Measured properties

By experiment, one obtains for Bi2Ir2O7 (cubic pyrochlore, Fd-3m, 88 atoms per cell, single crystal, 90 K, single-crystal X-ray diffraction) a conventional cell volume of 1096 Å³.
By experiment, one obtains for PrNiB4 (I4/mmm, Z = 8, 298 K) a conventional cell volume of 511.8 Å³.
Measurements on C7H9N (C2/c, 68 atoms per cell, 150 K, diffraction) yield a conventional cell volume of 639.6 Å³.
By experiment, one obtains for Sr2BN2Cl (Pnma, Z = 4, X-ray diffraction) a conventional cell volume of 476.9 Å³.
By experiment, one obtains for CdGa2S4 (I-4, Z = 2) a conventional cell volume of 313.7 Å³.
Measurements on Bi2Te3 (R-3m, hexagonal axes, Z = 3) yield a conventional cell volume of 507.9 Å³.
Measurements on Cs3Er2Br9 (Cs3Tl2Cl9 type, R-3c, hexagonal axes, 84 atoms per cell, Guinier powder diffraction) yield a conventional cell volume of 3092 Å³.
Measurements on ScAg (Pm-3m, 2 atoms per cell, experimental lattice constant quoted from earlier work) yield a conventional cell volume of 39.72 Å³.
By experiment, one obtains for YPd3 (Pm-3m, 4 atoms per cell, diffraction) a conventional cell volume of 67.32 Å³.
By experiment, one obtains for Rb2ZrF6 (P-3m1, 9 atoms per cell, X-ray diffraction) a conventional cell volume of 158.4 Å³.
Measurements on Nb3Si (Ti3P type, P42/n, 32 atoms per cell) yield a conventional cell volume of 543.1 Å³.
By experiment, one obtains for C6H7O2N3 (P212121, 72 atoms per cell, 293 K, diffraction) a conventional cell volume of 669.9 Å³.
By experiment, one obtains for C6H5AlCl2O (P-1, 30 atoms per cell, 120 K, diffraction) a conventional cell volume of 388.2 Å³.
Measurements on BaLaCuBO5 (P4bm, Z = 2, diffraction) yield a conventional cell volume of 233.2 Å³.
Measurements on SbH4NCl6 (C2/c, 48 atoms per cell, diffraction) yield a conventional cell volume of 886.5 Å³.
By experiment, one obtains for Nd2SO6 (I222, Z = 2, 300 K, diffraction) a conventional cell volume of 232.3 Å³.